Mg₂Sc₂Au₃Zn (space group P-4m2) by r²SCAN+SOC -> average volume per atom 18.0 A^3/atom
NaBO₂ (space group Cmc2₁), uniaxial strain ∥ [010]: +3% by LDA (remark: doubtful: it relaxed to a cell whose proportions differ from the given one's by over 8%) -> average volume per atom 11.7 A^3/atom; vs experimental value: unstrained NaBO2 (R-3c): volume 11.08 Å³/atom (diffraction)
Al₃PSb₂ (space group P3m1), uniaxial strain ∥ [0001]: +1.6% by PET-OMAD-S (machine-learned potential) -> average volume per atom 26.2 A^3/atom
InS (space group R-3m) by r²SCAN+rVV10 -> average volume per atom 23.4 A^3/atom; vs experimental value: InS (Pnnm): volume 23.29 Å³/atom (diffraction)
RbInS₂ (space group I4/mcm) by AM05 -> average volume per atom 27.8 A^3/atom; vs experimental value: RbInS2 (C2/c): volume 29.33 Å³/atom (diffraction)
ordered Ag₂HgSnSe₀.₅S₁.₅Te₂ (space group Cm), under 2 GPa by PET-OMAD-S (machine-learned potential) -> average volume per atom 27.1 A^3/atom
AlB2-type YB2 (space group P6/mmm) by GGA-PBEsol -> average volume per atom 11.8 A^3/atom; vs experimental value: volume 11.98 Å³/atom (diffraction)
LaLuCu₂O₂Se₂ (space group P4mm), biaxially strained by -2% in the (100) plane by r²SCAN+D4 -> average volume per atom 16.3 A^3/atom
BaRh₃ (space group R-3m) by r²SCAN -> average volume per atom 19.3 A^3/atom
Sc₂Te (space group Pnma) by r²SCAN -> average volume per atom 23.7 A^3/atom
CaScAu₄Ga₂ (space group R-3m) by r²SCAN -> average volume per atom 19.2 A^3/atom
Ti₂Pt₂NiCuZn₂ (space group P-4m2) by GGA-PBEsol -> average volume per atom 13.7 A^3/atom